First-principles data

K7Bi9O24 (space group Pm), no spin
functional: DFT-r2SCAN
cell volume per atom: 14.8 A^3/atom

vacancy-ordered double perovskite Cs2SnCl6 (space group Fm-3m)
functional: DFT-PBEsol
cell volume per atom: 30.8 A^3/atom
experiment: volume 30.77 Å³/atom (diffraction)

LiHgP (space group F-43m, no. 216)
functional: DFT-PBEsol
formation energy: -0.33 eV per atom

NaCl-type SrS, uniaxial strain ε = +1% along [001]
functional: optB86b-vdW
cell volume per atom: 27.3 A^3/atom
experiment: unstrained SrS (Fm-3m): volume 27.14 Å³/atom (diffraction)